Mo2N (space group #194) was studied in DFT-r2SCAN, where its square root of the Fermi-surface average of v_F² equals 3.81 10⁵ m/s.

Within r2SCAN+rVV10, MoTe2 (0001) (P6_3/mmc) with an In4Sn3O12 (01-1) (P-1) overlayer is found to have a W_sep of 0.558 J m⁻², a minimum atom–atom distance between film and substrate of 3.14 angstrom and a potential step due to the interface dipole of 0.593 eV.

Within r2SCAN+rVV10, YInTe2 (space group #10) is found to have a C11 of 66.2 GPa, a C12 of 14.8 GPa, a C13 of 20.5 GPa, a C22 of 54.0 GPa, a C23 of 17.7 GPa and a C33 of 46.9 GPa.

Ga2S3 (space group #44) was studied in r2SCAN+rVV10, where its mean atomic volume equals 21.4 Å3/atom. Measurements on Ga2S3 (Cc) find a volume of 21.34 Å³/atom (294 K, diffraction).

Within DFT-r2SCAN, Pd3AgB (space group #38) is found to have a g(EF) of 0.31 per eV per atom.

RhSi4P4 (space group P1) was studied in DFT-r2SCAN, where its C11 equals 169 GPa, its C12 equals 86.4 GPa, its C13 equals 67.6 GPa, its C22 equals 186 GPa, its C23 equals 69.8 GPa and its C33 equals 184 GPa.

a TaC/Cd2SeTe (001) Schottky contact was studied in r2SCAN with HSE06 band edges (remark: this method failed a lab check: a barrier's change between two contacts on one III–V crystal; this method failed a lab check: a barrier's change between two nitrides or other such compounds on Si or Ge), where its ΦBn equals -0.11 eV and its ΦBp equals 1.21 eV.

Within DFT-r2SCAN, Y6CuAl5 (space group #65) is found to have a B0 of 67 GPa.

Within DFT-PBEsol, AlInS2 (space group #160) is found to have a Voigt–Reuss–Hill shear modulus of 36.76 GPa, a Young's modulus E in the Hill approximation of 92.23 GPa, an elastic tensor component C11 of 117.8 GPa, an elastic tensor component C12 of 38.86 GPa, an elastic tensor component C13 of 31.34 GPa and an elastic tensor component C33 of 124.9 GPa.

Sn8W8O33 (space group #1) was studied in r2SCAN+U, where its B0 equals 78 GPa.

Within DFT (LDA), PdS (space group #194) (remark: doubtful) is found to have a mean carrier speed at the Fermi energy of 3.625 10⁵ m/s.

Within r2SCAN+D3(BJ), NaNbS2 (space group #187) (-3% biaxial strain parallel to (0001), zero out-of-plane strain) is found to have an electron effective mass m* of 0.49 m₀.

D019 WCo3 (-3% [0001] uniaxial strain) was studied in PET-OMat-S (machine-learned potential), where its lowest ω_opt(Γ) (< 0 if imaginary) equals 107.5 cm-1.

Within WC, CaTiB4 (space group #191) is found to have a formation enthalpy of -0.64 eV/atom.

The aluminum–nitrogen complex (Al_Zn–N_O) in ZnO was studied in DFT-HSE06 (remark: the host may rearrange around N_O(+3)), where its binding energy (energy cost of separating the pair) for p-type limit, EF = Ev equals -1.56 eV.

Within r2SCAN+rVV10, C5H3Cl2HgI2N (space group #15) is found to have a 1s-projected electron count per H site in the occupied bands of 0.7, a hydrogen 1s band centre (filled states only, valence band top at zero) of -6.60 eV, a 5p-projected electron count per I site in the occupied bands of 5.4, an iodine 5p band centre (filled states only, valence band top at zero) of -1.25 eV, a 3p-projected electron count per Cl site in the occupied bands of 5.0 and a chlorine 3p band centre (filled states only, valence band top at zero) of -3.54 eV.

ZrPd7Sn2 (space group #139) was studied in DFT-r2SCAN, where its (ρλ)_max (worst transport axis) equals 25.4 ×10⁻¹⁶ Ω m².

KMgBr3 (space group #62) was studied in DFT-HSE06, where its calculated smallest direct band-gap energy Eg,dir equals 5.13 eV and its calculated band gap with SOC equals 5.02 eV.

SrBiO2Br (space group #63) was studied in DFT-r2SCAN, where its Frohlich constant for electrons equals 3.18, its polaron binding energy E_pol (electron) equals 113 meV, its Fröhlich α (holes) equals 7.24 and its ⟨ħω_LO⟩ equals 35 meV.

Y3Ru4Al12 (space group P63/mmc) was studied in DFT-r2SCAN, where its elastic shear modulus equals 81.0 GPa, its Young's modulus equals 201 GPa, its Poisson ratio (ν) equals 0.24, its ρ equals 5.21 g cm⁻³, its B equals 131 GPa and its A^U equals 0.07.

Within DFT-r2SCAN, Sr3CaZn4 (space group P4/mmm) is found to have a plasma energy ħω_p of 4.75 eV, an RMS Fermi velocity of 5.93 ×10⁵ m/s, a ρ·λ of 14.7 ×10⁻¹⁶ Ω m², a minimum unscreened plasma frequency of 4.36 eV, a largest principal value of ωp of 4.93 eV and a ρλ along the most favorable axis of 13.4 ×10⁻¹⁶ Ω m².

La3Pd4Si2 (space group #12) was studied in DFT-r2SCAN, where its g(EF) equals 0.66 per eV per atom.

Mg5Te4S (space group I-4m2) was studied in r2SCAN+rVV10, where its phonon cutoff frequency equals 338 cm-1, its ωLO,max at Γ equals 336 cm-1, its ⟨ωph⟩ equals 175 cm-1, its first-moment Debye temperature equals 336 K, its widest gap in the phonon density of states equals 31 cm-1 and its energy of zero-point lattice vibrations equals 32.6 meV atom⁻¹.

CrP2O8 (space group #15) was studied in DFT-r2SCAN, where its mean local plus induced spin moment per Cr atom equals 2 Bohr magnetons.